Computed values

r2SCAN gives Co6Al5Si (Cmmm) an average volume per atom of 11.2 Å³/atom.
r2SCAN gives Mo2NbW3 (Imma) an average volume per atom of 16.1 Å³/atom.
PBEsol predicts that ordered RuPSe0.5S0.5 (P-1) (ordered P-1 structure with 57% unlike-atom pairs) has an average volume per atom of 15.4 Å³/atom.
r2SCAN+rVV10 gives GeLiN (P63mc) an average volume per atom of 11.9 Å³/atom.
HSE06 predicts that monoclinic Cu2GeS3 (Cc) (-3% (100) biaxial strain) has an average volume per atom of 17.8 Å³/atom.
r2SCAN+rVV10 predicts that K2AgNpCl8 (P2/m) has an average volume per atom of 30.0 Å³/atom.
revTPSS predicts that MgHfNi4 (F-43m) has an average volume per atom of 12.8 Å³/atom.
r2SCAN gives FeOSe (P21/c) an average volume per atom of 14.2 Å³/atom.
r2SCAN+rVV10 gives C15H14F2O3S (P-1) an average volume per atom of 9.1 Å³/atom.
r2SCAN+rVV10 predicts that AgMgGaSe3 (Cm) has an average volume per atom of 25.1 Å³/atom.
LDA gives Zr3Cu3SiGe2 (P-62m) an average volume per atom of 15.2 Å³/atom.
r2SCAN predicts that Fe4PdW (F-43m) has an average volume per atom of 12.7 Å³/atom.
r2SCAN gives A-type Eu2O3 an average volume per atom of 14.3 Å³/atom. Experimentally, Eu2O3 (Ia-3) has a volume of 16.05 Å³/atom (diffraction).
r2SCAN gives GeTi6 (P-6m2) an average volume per atom of 16.6 Å³/atom.
r2SCAN predicts that CaMg5Pd2 (Immm) has an average volume per atom of 21.9 Å³/atom.
vdW-DF3-opt2 predicts that LaNi (Cmcm) has an average volume per atom of 22.2 Å³/atom.
r2SCAN predicts that Si2Zr (Cmmm) has an average volume per atom of 17.0 Å³/atom. In the lab, Si2Zr (Cmcm) shows a volume of 16.79 Å³/atom (diffraction).
r2SCAN+U predicts that AlGe7Ni8O48Te8 (P312) has an average volume per atom of 10.5 Å³/atom.
TM gives ordered In0.2Ga0.2Al0.6Sb (Imm2) an average volume per atom of 29.9 Å³/atom.
r2SCAN predicts that Fe2Pt4Rh3 (C2/m) has an average volume per atom of 14.2 Å³/atom.
PBEsol+D3(BJ) predicts that ordered In0.75Ga0.25P (P3m1) has an average volume per atom of 23.8 Å³/atom.
r2SCAN gives Co8Pd (I4/mmm) an average volume per atom of 11.4 Å³/atom.
r2SCAN gives O8Se2TlV (C2/m) an average volume per atom of 15.7 Å³/atom.
r2SCAN+rVV10 predicts that AlLa3Se7Ti (P63) has an average volume per atom of 25.7 Å³/atom.
r2SCAN predicts that Al2CaMg3Te7 (P1) has an average volume per atom of 35.0 Å³/atom.
r2SCAN predicts that Ba2Au4Sn3Ge (P-4m2) has an average volume per atom of 25.6 Å³/atom.
r2SCAN predicts that LiO3Ta (P213) has an average volume per atom of 10.7 Å³/atom. Measurements on LiO3Ta (R3c) find a volume of 10.57 Å³/atom (293 K, diffraction).
HSE06 gives C8Si4TaTi3 (R3m) (at a pressure of 2 GPa) an average volume per atom of 11.7 Å³/atom.
SG4 predicts that In2MgO4 (Cmcm) has an average volume per atom of 11.7 Å³/atom.
r2SCAN gives Au (R-3m) an average volume per atom of 17.5 Å³/atom. Experimentally, Au (Fm-3m) has a volume of 16.96 Å³/atom (diffraction).
PBEsol gives Fe3Ta2V (R-3m) an average volume per atom of 12.9 Å³/atom.
r2SCAN+rVV10 predicts that C16H12B2Mn2O6 (P21/c) has an average volume per atom of 10.6 Å³/atom.